r2SCAN meta-GGA run on SrPtGe in P2_13, cubic, neutral Ge vacancy, Ge-rich conditions finished: unrelaxed formation energy = 3.34 eV, change of net moment = 0.0 μB
r2SCAN meta-GGA run on SrVO2(PO4) in P2_1/c, monoclinic finished: shear modulus = 38 GPa, Young's modulus = 100 GPa
r2SCAN meta-GGA run on Rh2PdAl8 in P-1, triclinic finished: formation energy = -0.59 eV/atom
r2SCAN + spin-orbit coupling run on AgPF6 in Fm-3m, electrons finished: Seebeck coefficient at 600 K (doping 1e+18 per cm³) = -527 μV/K, Seebeck coefficient at 600 K (doping 1e+19 per cm³) = -330 μV/K, Seebeck coefficient at 600 K (doping 1e+20 per cm³) = -149 μV/K
r2SCAN+rVV10 run on LaPdSb3 in Pbcm, orthorhombic finished: mean Bader basin volume (La) = 22.9 Å³, mean Bader basin volume (Pd) = 18.9 Å³, mean Bader basin volume (Sb) = 29.4 Å³
r2SCAN with HSE06 band edges run on hexagonal lanthanum sesquioxide, N at an interstitial site (remark: further charges may be stable) finished: zero phonon line (electron capture at charge 0) = 2.83 eV, relaxation energy (electron capture at charge 0) = 1.24 eV, mean phonon energy (electron capture at charge 0) = 82 meV, classical barrier to nonradiative capture (electron capture at charge 0) = 0.51 eV, emission peak if radiative (electron capture at charge 0) = 1.59 eV, emission width at 300 K (electron capture at charge 0) = 0.78 eV
vdW-DF2 run on Nb3Rh in Pm-3n finished: density of states within about 0.4 eV of the Fermi level = 0.996 states/eV per atom
r2SCAN meta-GGA run on La5Rh2Sn in I4/mcm finished: log moment slope with log volume = 1.82, hydrostatic bulk modulus = 49.3 GPa
r2SCAN meta-GGA run on Eu3GdAl8 in R3m, rhombohedral finished: mean Bader basin volume (Eu) = 20.4 Å³, mean Bader basin volume (Gd) = 20.0 Å³, mean Bader basin volume (Al) = 21.8 Å³
HSE06 hybrid DFT run on hafnium(IV) oxide (HfO2) in Pbca, orthorhombic (remark: doubtful: it includes the strain energy of another functional's geometry) finished: formation energy = -3.73 eV/atom; vs observed: HfO2 (P21/c): formation enthalpy = -1145 kJ/mol, or -3.955 eV/atom (298 K, Barin thermochemical tables)
HSE06 hybrid DFT run on Cs2SrCuCl6 in I4/mmm, tetragonal finished: theoretical band gap = 2.93 eV
r2SCAN meta-GGA run on KY(TeO3)2 in Pnma, orthorhombic finished: theoretical least direct gap with spin-orbit coupling = 3.44 eV